Computed values

TPSS predicts that CoW [Pm-3m] (remark: not the ground state) has a volume per atom of 13.3 A^3/atom.
DFT-PBEsol gives La6SbAs5 [C2/m] a mean separation ⟨d⟩ between arsenic and its 6 closest neighbors of 3.069 Å.
r2SCAN+rVV10 gives C14H12BrN5O2 [P-1] a per-atom electron population of the occupied C(2p) states of 2.5, a normalized first moment of the occupied C 2p projected density of states about the VBM of -5.68 eV, a per-atom electron population of the occupied H(1s) states of 0.6, a normalized first moment of the occupied H 1s projected density of states about the VBM of -6.54 eV, a per-atom electron population of the occupied O(2p) states of 4.7 and a normalized first moment of the occupied O 2p projected density of states about the VBM of -3.38 eV.
r2SCAN + SOC gives AgY2P2O [C2/m] (remark: The undoped crystal's own electrons and holes change the coefficient by 10 μV/K or more up to 10¹⁹ per cm³ at 300 K, up to 10²⁰ at 600 K and up to 10²⁰ at 900 K, and the second set's often at heavier doping and lower temperature too. Those values, of which some even have their sign reversed, hang on the gap, and on giving electrons and holes the same relaxation time. r2SCAN usually makes a gap too narrow. HSE06 gives these bands a gap of 0.35 eV) an intrinsic thermopower along the most conductive direction at 300 K of -121 uV/K, an intrinsic thermopower along the most conductive direction at 600 K of -93 uV/K, an intrinsic thermopower along the most conductive direction at 900 K of -81 uV/K, an intrinsic S at T = 300 K along the principal axis with the second-largest σ of -39 uV/K, an intrinsic S at T = 600 K along the principal axis with the second-largest σ of 6 uV/K and an intrinsic S at T = 900 K along the principal axis with the second-largest σ of 25 uV/K.
DFT (LDA) predicts that C4N5S3 [P-1] (+1% uniaxial strain along [010]) has an electronic DOS in a window of about ±0.4 eV centered on the Fermi energy of 0.186 states/eV per atom.
r2SCAN+rVV10 predicts that lutetium monosulfide (100) grown on Bi2Al4O9(010) (remark: this method failed a lab check: work of separation) has a W_sep of 1.87 J/m².
SCAN+rVV10 gives TiLi2K2Se4 [C222] a hole eff. mass (directional harmonic avg.) of 0.837 m0.
r2SCAN+rVV10 gives AgLuEuTe3 [Cmcm] a volume per atom of 29.1 A^3/atom.
r2SCAN+U gives RuCoYb2O6 [P-1] a main component V_zz of the EFG tensor at Co of 9.33 ×10²¹ V/m², an asymmetry parameter of the electric field gradient at Co of 0.71, an absolute value of eQV_zz/h at the cobalt nucleus of 94.7 MHz, a highest Co NQR frequency of 19.2 MHz, a main component V_zz of the EFG tensor at Ru of -2.47 ×10²¹ V/m² and an asymmetry parameter of the electric field gradient at Ru of 0.90.
In experiments on Ge (Fd-3m), the work function is 4.78 eV (single crystal, contact potential difference against a gold reference). DFT (r2SCAN) predicts that the (10-12) face of lonsdaleite germanium has a vacuum work function of 4.79 eV.
DFT (r2SCAN) gives Ca3In2P4 [Pnnm] a m_e* (DOS) of 0.78 m0, a CB effective density of states at 300 K of 1.7e+19 per cm³, an energy separation to the next conduction band of 0.00 eV, an effective mass of a hole (m*_h) of 0.37 m0, a hole DOS mass m_dh of 0.45 m0 and a N_V (300 K) of 7.6e+18 per cm³.
a dielectric-dependent hybrid + SOC gives β-Al1.5Ga0.5O3/β-Al0.5Ga1.5O3 on β-Al0.5Ga1.5O3(001) an E_c(β-Al0.5Ga1.5O3) - E_c(β-Al1.5Ga0.5O3) of -0.936 eV, a calculated band gap of β-Al1.5Ga0.5O3 of 6.753 eV and a calculated band gap of β-Al0.5Ga1.5O3 of 5.547 eV.
DFT (r2SCAN) predicts that Rh3Ni3V2 [Pmmm] has a D(E_F) of 0.73 per eV per atom.
HSE12 predicts that Zn2MgS3 [P3m1] (at 1 GPa) has a calculated band gap of 3.99 eV.
r2SCAN+rVV10 predicts that tantalum disulfide (0001) grown on ThGe(100) has a W_sep of 1.38 J/m², a minimum distance across the interface d_min of 2.48 Å and a contact potential difference Φ(TaS2) − Φ(ThGe) of 2.27 eV.
DFT (r2SCAN) gives IrNb [P2_1/m] an ω_p of 5.59 eV, an rms electron group velocity at E_F of 5.65 ×10⁵ m/s, a ρλ of 9.37 ×10⁻¹⁶ Ω m², a minimum plasma frequency of 4.02 eV, a maximum Drude plasma frequency of 6.62 eV and a ρ × λ (best axis) of 6.23 ×10⁻¹⁶ Ω m².
MACE-MPA-0+D3(BJ) (machine-learned potential) gives BaB2HfO6 [R-3] (+1% uniaxial strain along [11-20]) a lowest zone-center optical phonon frequency (negative if imaginary) of 75.38 cm-1.
DFT (r2SCAN) predicts that CuIrRh6 [C2/m] has a per-atom electron population of the occupied Rh(4d) states of 8.2, an occupied Rh 4d band center relative to the Fermi level of -3.08 eV, a per-atom electron population of the occupied Ir(5d) states of 7.8, an occupied Ir 5d band center relative to the Fermi level of -3.72 eV, a per-atom electron population of the occupied Cu(3d) states of 9.7 and an occupied Cu 3d band center relative to the Fermi level of -2.68 eV.
r2SCAN+D3(BJ) predicts that Pt2SSe3 [Cm] (at 2 GPa) has a d_max from Pt to its first coordination shell of 2.516 Å and a relative volume change of -5.812 %.
DFT-PBEsol gives Al3AsSb2 [I-4m2] a lowest zone-center optical phonon frequency (negative if imaginary) of 59.62 cm-1.
hybrid DFT (HSE06) predicts that IrIn2BiO8 [Cmmm] has an ε_inf of 6.26, an optical index n of 2.50, an optical anisotropy Δn of 0.698, an electronic zero-frequency reflectivity R(0) of 0.184 and an α_e of 23.1 Å³ per formula unit.
r2SCAN with HSE06 band edges predicts that the Cl_O defect in Nb2Ba4O9 [P6_3/m] (site 12i at 0.11 0.36 0.61) has a 0–0 transition energy for hole capture starting from charge state 0 of 3.72 eV, a reorganisation energy λ for hole capture by a centre of charge 0 of 1.02 eV, an average phonon energy for hole capture in charge state 0 of 65 meV, a lower-bound estimate of the Huang–Rhys parameter S for hole trapping in charge state 0 of 15.6 and a photoluminescence peak energy for radiative recombination of a valence-band hole with the defect in charge state 0 of 2.70 eV.
DFT (r2SCAN) predicts that PaP2O7 [P212121] has a net magnetization of 0.068 T.
r2SCAN+U gives the (101) face of NiKRb2F6 [I4/mmm] (a half-occupied layer of K termination above Rb) an E_surf of 0.37 J/m².